Computed values

According to HSE06 + SOC, electrons in the conduction band of Cu2ZnSnS4 (copper zinc tin sulfide) (P-42m, #111) has a 600 K Seebeck coefficient when doped to 1e+18 carriers per cubic centimeter of -454 μV/K, a 600 K Seebeck coefficient when doped to 1e+19 carriers per cubic centimeter of -262 μV/K and a 600 K Seebeck coefficient when doped to 1e+20 carriers per cubic centimeter of -106 μV/K.
At the r2SCAN meta-GGA level, recoil-free γ-ray resonance absorption by ruthenium-99 in ZrRu2IrB (zirconium ruthenium iridium boride) (P4/mmm, #123) shows a δ(Ru) relative to metallic Ru of -0.27 mm/s, a Ru quadrupole coupling constant of -0.35 mm/s, an EFG tensor eigenvalue V_zz for Ru of -4.48 ×10²¹ V/m² and a quadrupole asymmetry parameter for ruthenium of 0.97.
According to r2SCAN meta-GGA, Sr2UNpN6 (strontium uranium neptunium nitride) (C2/m, #12) has an electronic density of states at the Fermi level N(E_F) of 0.47 per eV per atom.
At the r2SCAN + SOC level, electrons in the conduction band of Li4N6Si2Sr3 (C2/m, #12) shows a 300 K Seebeck coefficient when doped to 1e+18 carriers per cubic centimeter of -518 μV/K, a 300 K Seebeck coefficient when doped to 1e+19 carriers per cubic centimeter of -321 μV/K, a 300 K Seebeck coefficient when doped to 1e+20 carriers per cubic centimeter of -137 μV/K and a 300 K Seebeck coefficient when doped to 1e+21 carriers per cubic centimeter of -33 μV/K.
According to r2SCAN+D4, C4H6N4O3S2 (P-1, #2) (-0.5% isotropic strain within the (100) plane) (remark: doubtful) has a direction-averaged hole mass m_h (harmonic mean) of 6.037 m0.
At the r2SCAN meta-GGA level, Zr3GaC2 (zirconium gallium carbide) (P63/mmc, #194) shows a ħω_p of 3.63 eV, an rms band velocity at the Fermi level of 5.85 ×10⁵ m/s, a resistivity–mean free path product (ρλ) of 22.1 ×10⁻¹⁶ Ω m², a smallest intraband plasma frequency of 1.63 eV, a largest principal value of ω_p of 4.30 eV and a product of bulk resistivity and mean free path (ρ_0λ) along the optimal axis of 16.0 ×10⁻¹⁶ Ω m².
According to DFT (PBEsol), Ag4O3 (silver oxide) (I41/amd, #141) (cell parameters taken from Cu4O3) has a wavenumber of the lowest-lying optical phonon at the Brillouin zone centre (negative if imaginary) of -172.1 cm-1.
At the r2SCAN meta-GGA level, the (011) BiNa2SbSe4 surface (P21/m, #11) shows a surface energy of 0.30 J/m^2.
At the r2SCAN+rVV10 level, La8NTe3S3 (R-3m) shows an incompressibility of 63 GPa.
According to r2SCAN+U, Tl3CuMn2Cl9 (thallium copper manganese chloride) (C2/m, #12) has a maximum local spin magnetic moment μ_spin within a sphere of 4.36 μB.
According to r2SCAN+rVV10, TiSe(10-10)/CaTiSiO5(100) (remark: this method failed a lab check: work of separation) has a work of separation W_sep of 0.65 J/m^2.
According to r2SCAN+rVV10, GeP (R-3m) has a ΔH_f of 0.00 eV/atom. Experiment gives GeP (C2/m) a formation enthalpy of -0.109 eV/atom (298.15 K).
At the r2SCAN meta-GGA level, GaHO5S (C2/c, #15) shows a ΔH_f of -1.59 eV/atom.
According to r2SCAN+rVV10, C12H10Co2O11S2 (C2/c, #15) has a volume of 10.2 Å³ per atom. Experimentally, C12H10Co2O11S2 (C2/c) has a volume of 10.50 Å³/atom (173 K, diffraction).
At the HSE06 hybrid DFT level, neutral antisite Ni on the Ge sublattice (10-fold site) in Ni7Ge4 (nickel germanide) (P-6m2, #187) (supercell of 33 atoms, under nickel-rich conditions) (remark: doubtful: it includes the strain energy of another functional's geometry) shows a formation energy of -0.17 eV.
At the r2SCAN+rVV10 level, Na3LiPu2Se6 (C2/m) shows a Pu magnetic moment of 4.18 μB.
At the HSE06 hybrid DFT level, ClCuDyO6Te2 (P21/c, #14) (remark: 4f levels left out) shows a computed direct band gap of 3.88 eV.
At the Boltzmann equation in r2SCAN+U+rVV10, with Al's mass set to 184 level, AlMoF6 (R-3) (temperature: 300, mass of: Al, mass: 184.0) shows a mean relative phonon linewidth at 300 K (BTE, r2SCAN+U, one element's mass changed) of 1.82 %, a κ_C/(κ_P + κ_C) at T = 300 K (phonon BTE, r2SCAN+U, mass substitution on one element) of 2.01 %, a ratio of four-phonon to total scattering for heat-transporting modes at T = 300 K in an r2SCAN+U BTE calculation with the mass of one atomic species altered of 6.9 % and a κ-weighted median phonon MFP at 300 K with mass substitution on one element (Boltzmann transport, r2SCAN with Hubbard U) of 45.8 nm.
At the r2SCAN meta-GGA level, CaHf5Pd intermetallic (P1, #1) shows a ΔH_f of -0.18 eV/atom.
According to r2SCAN meta-GGA, HfTi2Rh5 intermetallic (Pbam, #55) has a partial DOS of Hf 5d states at E_F per eV and Hf atom of 0.21, a partial DOS of Ti 3d states at E_F per eV and Ti atom of 0.46 and a partial DOS of Rh 4d states at E_F per eV and Rh atom of 0.38.
According to r2SCAN meta-GGA, BaPaTaO6 (P-31c) has an energy separation between the two highest valence bands of 0.00 eV.
At the r2SCAN+rVV10 level, Cr2SeS3 (P3m1) shows a distance to the convex hull of 227 meV atom⁻¹, an atomisation energy per atom of 3.89 eV/atom and a theoretical density of 4.34 g/cm³.
According to r2SCAN+U and HSE06, GaCrSbO6 (P42nm) has an optical dielectric constant of 5.19, a lattice contribution to the permittivity ε_latt of 15.3, a refractive index n of 2.28, a Δn of 0.066, a reflectivity below the band gap of 0.152 and a clamped-ion polarisability of 12.9 Å³ per formula unit.
At the r2SCAN meta-GGA level, TiNi9Si2 (titanium nickel silicide) (P4/mmm, #123) shows a shear modulus of 108 GPa, a Young's modulus E of 280 GPa, a Poisson ratio (ν) of 0.30, a theoretical density of 8.16 g/cm³, a bulk modulus of 231 GPa and a Ranganathan–Ostoja-Starzewski anisotropy index of 0.74.
At the r2SCAN meta-GGA level, Sc5Mg5Ag2 intermetallic (C2/m, #12) shows a μ_0M of 0.068 T and a spin polarization of the density of states at the Fermi level of 17 %.
According to r2SCAN+rVV10, Cd4ZnTe5 (cadmium zinc telluride) (R3m, #160) has a 1D u_rms(Cd) at 298 K of 0.158 Å, a 1D u_rms(Zn) at 298 K of 0.141 Å and a 1D u_rms(Te) at 298 K of 0.133 Å.
At the r2SCAN meta-GGA level, a neutral vacant Ca site in CaZn7O8 (calcium zinc oxide) (P3m1, #156) (Ca-rich) shows a formation energy of 8.66 eV.
At the r2SCAN+rVV10 level, Hg2O4S (P2/c, #13) shows a pressure coefficient of the band gap dE_g/dP of -6.8 meV/GPa, a computed band gap volume deformation potential of 0.30 eV, a computed direct-gap volume deformation potential a_V of -0.39 eV and a bulk modulus of 44.4 GPa.
At the HSE06 hybrid DFT level, a pair made of a Ge-for-Zr substitution and a Si-for-Zr substitution in monoclinic O2Zr (P21/c, #14) (remark: a level of Ge_Zr–Si_Zr may be missing) shows a metastable acceptor ionization energy (0/-) of 4.07 eV, a metastable acceptor level (0/-) below E_c of 1.14 eV, a metastable double acceptor level (-/2-) above E_v of 3.18 eV and a metastable double acceptor level (-/2-) below E_c of 2.03 eV.
At the r2SCAN meta-GGA level, NbMnCoAl intermetallic (F-43m, #216) shows an incompressibility of 217 GPa.
According to r2SCAN meta-GGA, PdCu4Zn15 (P4/mmm) has an electronic density of states at the Fermi level N(E_F) of 0.20 per eV per atom.
According to RPA@r2SCAN, Tl2NiH4 (I4/mmm) has a ΔH_f of 0.32 eV/atom.